PBEsol gives Rb4NiO4 (space group C2/m) a compression modulus of 29 GPa.
r²SCAN gives V4Cr3Ga (space group P4/mmm) a compression modulus of 98 GPa.
r²SCAN predicts that Lu2Ni5B4 (space group C2/m) has a compression modulus of 174 GPa.
r²SCAN gives PtGaAl (space group F-43m, no. 216) a compression modulus of 141 GPa.
r²SCAN predicts that Ca2Mn2P2N (space group C2/m, no. 12) has a compression modulus of 70 GPa.
r2SCAN+rVV10 predicts that Cs2RuO4 (space group Pnma) has a compression modulus of 27 GPa.
r2SCAN+rVV10 predicts that Ca4Pt (space group Cmce, no. 64) has a compression modulus of 23 GPa.
PBEsol predicts that Mo2WPt6Cu3 (space group Cmmm, no. 65) has a compression modulus of 255 GPa.
rev-vdW-DF2 predicts that PbSe (space group I4/mmm) has a compression modulus of 50 GPa. Measurements on PbSe (Fm-3m) find a bulk modulus of 54.1 GPa.
r²SCAN predicts that SrRhSbO6 (space group P312, no. 149) has a compression modulus of 101 GPa.
r2SCAN+rVV10 predicts that C2H6BiN9OS (space group P-1, no. 2) has a compression modulus of 24 GPa.
r2SCAN+rVV10 gives MgAl2Te2Se2 (space group P1, no. 1) a compression modulus of 35 GPa.